Measurements on YC2 (I4/mmm) find a volume of 13.95 Å³/atom (diffraction). Within HISS+SOC, yttrium dicarbide [Fmmm] is found to have a volume of 13.8 Å³ per atom.

Within r2SCAN, CaAg$_2$SiS$_4$ [I222] is found to have an electron Frohlich coupling of 1.30, an electron polaron binding of 34 meV, an electron polaron mass of 0.37 m_e, a hole Frohlich coupling of 1.54, a hole polaron binding of 40 meV and a hole polaron mass of 0.55 m_e.

the Mg$_{0.7}$Al$_{0.3}$O$_{1.15}$/monolayer MoS$_2$ heterojunction was studied in dielectric-dependent PBE0 (remark: a learned potential made the glass; this method failed its lab check), where its calculated insulator gap equals 6.147 eV.

the Ca-Rh-Al compound Ca$_4$RhAl$_3$ [Pmm2] was studied in r2SCAN, where its energy of formation equals -0.34 eV per atom.

Within MACE-MPA-0 (machine-learned potential), the Ir-Cu-Al compound IrCu$_3$Al$_4$ [P4/mmm] is found to have a volume of 13.3 Å³ per atom.

Within r2SCAN with HSE06 band edges, VRh3 on c-BN(001) (remark: this method failed its lab check) is found to have an electron barrier of 3.41 eV and a hole barrier of 2.37 eV.

the Mg-In-Ga compound Mg$_6$InGa$_6$ [Immm] was studied in r2SCAN, where its permittivity at 633 nm (ε1) equals -32 and its permittivity at 633 nm (ε2) equals 15.

molybdenum tungsten oxide (Mo$_3$WO$_{12}$) [Cm] was studied in PBEsol (remark: doubtful), where its hole mass (harmonic mean over directions) equals 1.804 m_e.

Within r2SCAN, Sc$_8$SbAs$_3$Te$_4$ [R$\bar{3}$m] is found to have a states at the Fermi level per eV per atom of its element (Te 5p) of 0.076.

FeI2 [C2/m] was studied in r2SCAN+U+rVV10, where its rms displacement at 298 K (Fe, a) equals 0.124 Å, its rms displacement at 298 K (Fe, b) equals 0.129 Å, its rms displacement at 298 K (Fe, c) equals 0.174 Å, its rms displacement at 298 K (I, a) equals 0.123 Å, its rms displacement at 298 K (I, b) equals 0.130 Å and its rms displacement at 298 K (I, c) equals 0.152 Å.

A (111) slab of yttrium magnesium selenide (Y$_2$MgSe$_4$) [Fd$\bar{3}$m] (terminated by a half-occupied layer of Y over Mg, from the bulk band edges) was studied in HSE06, where its surface ionization energy equals 5.46 eV.

hafnium zinc nitride (Hf$_4$ZnN$_2$) [P6$_3$/mmc] was studied in r2SCAN, where its net moment equals 0.00 μB per atom.